Simulation summary

Within r2SCAN+U, F₁₂Fe₂Pb₃ (P1̄) is found to have an elastic constant (C45) of 1.9 GPa, an elastic constant (C46) of -0.9 GPa and an elastic constant (C56) of 3.9 GPa. Co₄RuSc (F4̄3m) was studied in r2SCAN, where its log moment slope with log volume equals 0.71 and its hydrostatic bulk modulus equals 187 GPa. AuO₆Pt₃ (Cmmm) was studied in r2SCAN, where its mean Bader basin volume (Pt) equals 14.3 Å³, its mean Bader basin volume (Au) equals 16.7 Å³ and its mean Bader basin volume (O) equals 9.8 Å³. A sheet of ScHCl (R-3m) (3 layers) was studied in rVV10, where its cleavage energy equals 0.3 J/m2. Within r2SCAN with HSE06 band edges, a Cd-site vacancy (VCd) in Ba₃CdO₉Ta₂ (P3̄m1) (growth conditions most conducive to defect formation) (remark: further charges may be stable) is found to have a formation energy with Fermi level at valence band top (charge +1) of 1.86 eV and a formation energy with Fermi level at valence band top (charge -2) of 5.35 eV. Within r2SCAN, AgIn₃Sr₆ (P2₁/m) is found to have a states at the Fermi level of 0.37 per eV per atom. C₂₈H₁₈N₄O₂ (P1̄) was studied in r2SCAN+rVV10, where its nearest neighbours (C–H) equals 1.08 Å, its nearest neighbours (C–N) equals 1.16 Å, its nearest neighbours (C–O) equals 1.35 Å and its nearest neighbours (C–C) equals 1.36 Å. Within r2SCAN, BaK (R3̄m) is found to have a density of 2.01 g/cm³, a cohesive energy of 1.42 eV/atom and a states at Fermi level of 0.90 per eV per atom. double perovskite Ba₂MnMoO₆ (Fm3̄m) was studied in HSE06, where its sizes of the largest moments within atomic spheres (Mn) equals 4.23 μB. Experimentally, it has an ordered moment of 4.04 μB (cubic rock-salt-ordered double perovskite, powder, for Mn, neutron diffraction). F₈Ni₃Tl₂ (R3̄m) was studied in r2SCAN+U, where its density equals 5.81 g/cm³ and its energy above competing phases equals 45 meV/atom. Electrons in RbAuF6 (R-3) was studied in HSE06 with spin–orbit coupling (remark: The electrons are so heavy that they may hop rather than move in bands, which the calculation assumes), where its Seebeck coefficient at 900 K (doping 1e+18 per cm³) equals -880 μV/K, its Seebeck coefficient at 900 K (doping 1e+19 per cm³) equals -682 μV/K, its Seebeck coefficient at 900 K (doping 1e+20 per cm³) equals -483 μV/K and its Seebeck coefficient at 900 K (doping 1e+21 per cm³) equals -283 μV/K. Within r2SCAN and r2SCAN+rVV10, MgTe₂Zn (Pmn2₁) is found to have a largest Pockels coefficient of 2.83 pm/V, a largest n3r of 45.0 pm/V and a largest n3r over the permittivity along the field of 5.03 pm/V. Within r2SCAN, BaY2Rh9 (R-3m) is found to have a plasma frequency of 3.50 eV, a rms Fermi velocity of 3.00 ×10⁵ m/s, a resistivity times mean free path of 13.1 ×10⁻¹⁶ Ω m², a lowest plasma frequency of 3.19 eV, a highest plasma frequency of 3.64 eV and a resistivity times mean free path along best axis of 12.8 ×10⁻¹⁶ Ω m². CuO₆V₂ (P1̄) was studied in r2SCAN+U, where its lowest optical vibration at Γ equals 106 cm⁻¹. Within HSE06, Ca₆ClNPb₂ (Fm3̄m) is found to have a calculated least direct gap of 0.49 eV, a calculated band gap with spin-orbit coupling of 0.10 eV and a calculated least direct gap with spin-orbit coupling of 0.10 eV. Within r2SCAN, CuNb₅ (Cmmm) is found to have an absorption of a small sphere in water (400 to 700 nm) of 12 μm²/μm³ and an absorption of a small sphere in water (700 to 1350 nm) of 3.1 μm²/μm³.